| formula | symmetry | system | measured | theory | remark | result |
|---|---|---|---|---|---|---|
| PtGaF6 | P-1 | - | - | r²SCAN | - | distance to the next valence band of its spin 0.68 eV |
| BaAuScS3 | P21/m | - | - | HSE | - | computed band gap 0.82 eV |
| monoclinic Sr2Si2Se5 | P2_1/c, no. 14 | Sr-site vacancy, site 4e at 0.02 0.16 0.47 | - | r²SCAN+rVV10 with HSE06 band edges | further charges may be stable | transition level above valence band (+2/+1) 0.45 eV; transition level below conduction band (+2/+1) 2.40 eV; transition level above valence band (+1/0) 0.61 eV; transition level below conduction band (+1/0) 2.23 eV; transition level above valence band (0/-2) 0.70 eV; transition level below conduction band (0/-2) 2.15 eV |
| Fm-3m MgO(100) on Pbam PbZrO3(001) | - | - | - | r²SCAN+rVV10 | - | work of separation 1.97 J/m²; shortest distance across 2.09 Å; interface dipole -0.000901 eV |
| VW | Cmmm | - | - | r²SCAN | - | elastic constant (C11) 393 GPa; elastic constant (C12) 199 GPa; elastic constant (C13) 187 GPa; elastic constant (C22) 365 GPa; elastic constant (C23) 203 GPa; elastic constant (C33) 368 GPa |
| orthorhombic K2LiAlP2 | Ibam, no. 72 | Ba atom occupying a K lattice site | - | HSE | further charges may be stable | transition level above valence band (+1/0) 2.33 eV; transition level below conduction band (+1/0) 0.31 eV |
| tetragonal SrNi2Si2N | I4/mmm, no. 139 | +1% uniaxial strain along [100] | - | HSE | without LO-TO splitting | top optical phonon 949 cm-1 |
| tetragonal CuFeCrO4 | P4_122, no. 91 | - | - | r²SCAN+U | - | mean Bader charge (Cu) 1.24 e; mean Bader charge (Fe) 1.82 e; mean Bader charge (Cr) 1.88 e; mean Bader charge (O) -1.24 e |
| perovskite SrHfS3 | Pnma, no. 62 | La atom occupying a Sr lattice site | - | HSE | - | transition level above valence band (+1/0) 2.32 eV; transition level below conduction band (+1/0) 0.00 eV |
| cubic Nb4Ni2N | Fd-3m, no. 227 | - | - | r²SCAN | - | states at the Fermi level 0.58 per eV per atom |
| tetragonal SrTeO4 | I4_1/a, no. 88 | - | - | r²SCAN | - | electrons per atom (filled shells, Te 5s) 0.7; band centre from the valence band top (filled shells, Te 5s) -7.96 eV; electrons per atom (filled shells, Te 5p) 1.3; band centre from the valence band top (filled shells, Te 5p) -4.03 eV; electrons per atom (filled shells, O 2p) 5.0; band centre from the valence band top (filled shells, O 2p) -1.59 eV |
| ZrTaMn4 | R3m | - | - | r²SCAN | - | states at the Fermi level per eV per atom of its element (Zr 4d) 0.61; states at the Fermi level per eV per atom of its element (Ta 5d) 0.80; states at the Fermi level per eV per atom of its element (Mn 3d) 0.43 |
| WC-type TaN | - | - | volume = 10.78 Å³/atom (diffraction) | OFR2 | - | volume 10.7 Å³/atom |
| trigonal HfTi2C2N | P3m1, no. 156 | - | - | GGA-PBEsol | - | energy of formation -1.27 eV/atom |
| hexagonal Yb3AuIn3Ge2 (10-10) surface | P-62m, no. 189 | Yb-terminated, with Ge beneath | - | r²SCAN | - | surface energy 0.88 J/m2 |
| La2(C3H2O6)3·6H2O | R32 | - | - | r²SCAN+rVV10 | - | nearest neighbours (H–O) 0.97 Å; nearest neighbours (C–O) 1.25 Å; nearest neighbours (La–O) 2.48 Å |
| orthorhombic Sr4TaNbN2O6 | Amm2, no. 38 | - | - | TASK | doubtful | hole mass (harmonic mean over directions) 0.554 m_e |
| orthorhombic CrRh | Cmmm, no. 65 | - | - | r²SCAN | - | wavelength (dip in reflectance) 450 nm; reflectance (dip in reflectance) 58 % |
| NaNbO3 | R3c | - | - | r²SCAN | signs depend on the cell's orientation | ions' part of the Pockels coefficient (r33) 30.4 pm/V; ions' part of the Pockels coefficient (r51) 25.1 pm/V; ions' part of the Pockels coefficient (r13) 14.4 pm/V; ions' part of the Pockels coefficient (r22) 9.91 pm/V |
| monoclinic TiPd2Au4 (100) surface | C2/m, no. 12 | 13.5 Å film | - | BLYP | doubtful: it includes the strain energy of another functional's geometry | surface energy 0.83 J/m2 |
| rhombohedral CaY3Al8 | R3m, no. 160 | -2% biaxial strain in the (0001) plane | - | GGA-PBEsol | - | volume 19.5 Å³/atom |
| tetragonal CaAu2F8 | I422, no. 97 | - | - | r²SCAN | signs depend on the cell's orientation | piezoelectric strain coefficient (d14) -0.4 pC/N |
| CdCl2-type NiI2 | R-3m | - | - | r²SCAN0 | in its own antiferromagnetic order | net moment 0.00 μB/atom |
| trigonal MgTa2O6 | P321, no. 150 | - | MgTa2O6 (P42/mnm): band gap = 4.28 eV (absorption edge in optical transmission) | HSE | - | computed least direct gap 5.14 eV; computed band gap with spin-orbit coupling 5.12 eV |